First-principles data

YAlO3 [R32], pressurized to 8 GPa by DFT (PBEsol) => static ε_r 17.4 [experiment: YAlO3 (Pnma) at ambient pressure: static permittivity 15.7 (at 10 GHz)]
gamma TiAl, +3% (001) biaxial strain, out-of-plane dimension fixed by EAM (force field) => softest optical mode frequency at q = 0 (negative if unstable) 229.5 cm^-1
WSiAs [P4/nmm] by WC => calculated bandgap 0.00 eV
CsNa2PS4 [I-42m] by r2SCAN meta-GGA => density 2.57 g/cc, energy relative to competing phases 17 meV per atom, atomization energy per atom 3.35 eV/atom
C15 ScAl2 by r2SCAN meta-GGA => energy width of the hyperbolic regime 0.00 eV, L* 84, minimum plasma energy over polarizations 4.17 eV
Zr2Mo3Al [P63/mmc] by r2SCAN with the coupling to phonons => γ (r2SCAN) 17.87 mJ/(mol K²)
bcc Rb by r2SCAN meta-GGA => atomic volume 95.0 Å3/atom [experiment: volume 88.37 Å³/atom (77 K, diffraction)]
LiInSnTe4 [I-4] by r2SCAN+rVV10 => atomic volume 34.8 Å3/atom
BaRh [Cmcm] by r2SCAN meta-GGA => bulk resistivity at room temperature 30.0 μΩ cm
ZnFeO2 [P-4m2] by r2SCAN+U => density 5.25 g/cc, energy relative to competing phases 49 meV per atom
TaNb2Au2 [I4/mmm], non-spin-polarized by r2SCAN meta-GGA => atomic volume 17.7 Å3/atom
KAg2SI [Fmm2] by r2SCAN+rVV10 => atomic volume 27.1 Å3/atom